ordered PbSe0.5Te0.5 (#166), -3% biaxial strain in the (0001) plane | CHGNet 0.3.0 (machine-learned potential) (remark: without LO-TO splitting) | highest optical phonon frequency at Γ: 108 cm-1
Al(TeO3)F (P21/c) | r2SCAN | stiffness coefficient c11: 119 GPa | stiffness coefficient c12: 42.6 GPa | stiffness coefficient c13: 64.6 GPa | stiffness coefficient c22: 148 GPa | stiffness coefficient c23: 61.3 GPa | stiffness coefficient c33: 257 GPa
Al2InSc2N5 (#44), neutral Sc on the Al site (site 1 of 2), 50-atom cell, from the pure elements | r2SCAN | E_form: -1.52 eV
WHfSi (#62) | r2SCAN | bulk modulus K: 210 GPa
K3Cd2SbO6 (C2/m), K on Cd's site | r2SCAN with HSE06 band edges (remark: further charges may be stable) | number of singly occupied orbitals in the 0 charge state: 1 | number of singly occupied orbitals in the -1 charge state: 0.00
Co4TmB4 (#137) | r2SCAN | stiffness coefficient c11: 445 GPa | stiffness coefficient c12: 159 GPa | stiffness coefficient c13: 118 GPa | stiffness coefficient c33: 492 GPa | stiffness coefficient c44: 75.7 GPa | stiffness coefficient c66: 152 GPa
VNaK3Cl6 (#167) | r2SCAN+U+rVV10 | electron effective mass for density of states calculations: 17 m₀ | Nc at 300 K: 1.8e+21 cm⁻³ | ΔE to next CB (same spin): 0.00 eV | m*_DOS,h: 25 m₀ | VB effective density of states at 300 K: 3.2e+21 cm⁻³ | VB1–VB2 splitting in the spin channel of the VBM: 0.00 eV
SnAuPd2Ag2 (#1) | PET-OMat-S (machine-learned potential) | Hill-averaged shear modulus GH: 25.73 GPa | Young's modulus (Voigt–Reuss–Hill average): 71.73 GPa | highest Γ-point phonon frequency of the simulation cell: 164.7 cm-1 | ΔH_mix relative to Ag4AuSn (C2) and Pd4AuSn (C2): -21.85 meV atom⁻¹ | VRH Poisson's ratio: 0.394 | polycrystalline longitudinal sound velocity: 3.537 km/s
kesterite Cu2ZnSnSe4 (I-4) | r2SCAN | mean atomic volume: 23.1 Å3/atom; vs observed: Cu2ZnSnSe4 (I-42m): volume = 22.93 Å³/atom (diffraction)
CdxZn1−xSe (x = 0.886) (#216), substitutionally disordered alloy | r2SCAN+rVV10 | mean nearest-neighbor Cd–Se bond distance: 2.64 Å | mean nearest-neighbor Zn–Se bond distance: 2.47 Å
Sn4GaCs3 (#59) | r2SCAN | occupation n_5s per Sn atom: 1.6 | normalized first moment of the occupied Sn 5s projected density of states about EF: -6.99 eV | occupation n_5p per Sn atom: 2.8 | normalized first moment of the occupied Sn 5p projected density of states about EF: -2.40 eV
Sn4Pd4Sr3 (#12) | r2SCAN | Bader partial charge averaged over Sr sites: 1.43 e | Bader partial charge averaged over Pd sites: -0.89 e | Bader partial charge averaged over Sn sites: -0.18 e
Bi3Te4 (#65) | r2SCAN+rVV10 | normalized first moment of the occupied Te 5p projected density of states about EF: -2.92 eV
Ag3Ba (#62) | r2SCAN | spectral width of the indefinite-permittivity range: 0.00 eV | absorptive part ε2 of the interband dielectric function averaged from 800 to 2500 nm: 31
RuNiFeTa (#47) | r2SCAN with spin–orbit coupling | mL(Ta) with spins along the c direction: -0.020 Bohr magnetons
IrPTe (P213), at 300 K | r2SCAN | cubic anharmonic force as a percentage of the harmonic force at classical thermal displacements: 10 | four-phonon percentage of the total scattering rate of heat-carrying phonons: 5 | tunnelling contribution as a percentage of thermal conductivity: 0.00
CoNiSiP (Pmc21), spin-orbit: if heavy | anisotropic Eliashberg theory in r2SCAN | anisotropic Eliashberg Tc with the r2SCAN functional (incl. SOC correction, if any): 0.0 K
Zn5MgS3Te3 (#156) | PET-OMAD-S (machine-learned potential) | lowest q = 0 optical phonon frequency ν_opt (minus sign if imaginary): 27.09 cm-1 | isotropic average of the lattice thermal conductivity tensor at 300 K: 5.744 W/m-K | phonon thermal conductivity κph in the plane normal to c at 300 K: 6.470 W/m-K | c-axis component of the lattice thermal conductivity tensor at 300 K: 4.291 W/m-K | isotropic average of the lattice thermal conductivity tensor at 300 K in the absence of isotopic disorder: 5.954 W/m-K
K2ZnCr4O14·2H2O (#2) | r2SCAN | ΔE_hull: 0.0 meV atom⁻¹ | atomisation energy per atom: 4.37 eV per atom | density ρ: 2.80 g cm⁻³
Nb8Mn4O7 (#65) | r2SCAN | magnetic moment per atom: 0.00 μB/atom
TiCrTe4 (#12) | r2SCAN+rVV10 | DOS at EF: 0.35 per eV per atom
Al4NiPtAgIr (#47) | PBEsol | formation energy per atom: -0.64 eV per atom
Al4SiGe3O14 (#166) | r2SCAN (remark: without LO-TO splitting) | highest optical phonon frequency at Γ: 1025 cm-1
Zr3N4 (Pnma), O on N's site, site 4c at 0.01 0.25 0.77, in equilibrium with the phases into which the crystal would decompose | r2SCAN with HSE06 band edges (remark: further charges may be stable) | defect formation energy at the valence band maximum (q = +1): -1.54 eV
Nb2VCo9 (P4/mmm) | r2SCAN | stiffness coefficient c11: 309 GPa | stiffness coefficient c12: 181 GPa | stiffness coefficient c13: 196 GPa | stiffness coefficient c33: 301 GPa | stiffness coefficient c44: 167 GPa | stiffness coefficient c66: 165 GPa
H-LaBO3 (P21/m), Cl on O's site, site 2e at 0.83 0.25 0.88 | r2SCAN with HSE06 band edges | E_ZPL (hole capture, initial charge 0): 4.39 eV | reorganization energy for hole capture by the q = 0 defect: 2.28 eV | ⟨ħω⟩ (h⁺ capture, initial q = 0): 77 meV | HR factor S, lower limit (h⁺ capture, charge state 0): 29.6 | PL band maximum ħω_max for radiative capture of a VBM hole in charge state 0: 2.11 eV
cubic La2O3 | PET-MAD (a learned potential that was trained on r2SCAN), at its own relaxed structure and not DFT's | formation energy per atom: -3.69 eV per atom; vs observed: La2O3 (A-type, P-3m1): formation enthalpy = -1793.7 kJ/mol, or -3.7181 eV/atom (298 K)
Cd2Au2Ba3As4 (#164), on the lattice of Ba3Au2Zn2As4 | PBEsol (remark: without LO-TO splitting) | highest optical phonon frequency at Γ: 179 cm-1
CaPdIn (Pnma) | r2SCAN | pressure derivative of the highest mode frequency: 4.8 cm-1/GPa | −d ln ω_max/d ln V: 1.71 | min. Grüneisen γ (modes ≥ 50 cm-1): 0.8 | modulus of volume elasticity: 67 GPa
RhTaP (#62) | r2SCAN | computed band gap with SOC: 0.00 eV; vs observed: band gap = 0 eV (C37 (Co2Si type), a metal, no gap)
Fr2CoF5 (Pmmm) | HSE06 | largest absolute integrated magnetization in any Co atomic sphere: 3.18 Bohr magnetons | largest absolute integrated magnetization in any F atomic sphere: 0.12 Bohr magnetons
amorphous SiO2/largely crystalline HfO2 with a layer of Al-Sc oxide containing 50% Al and 50% Sc | r2SCAN (remark: a learned potential made the glass) | Vt shift: -0.108 V | thickness increase: 2.035 Å | energy per cation relative to the crystalline oxide: 0.355 eV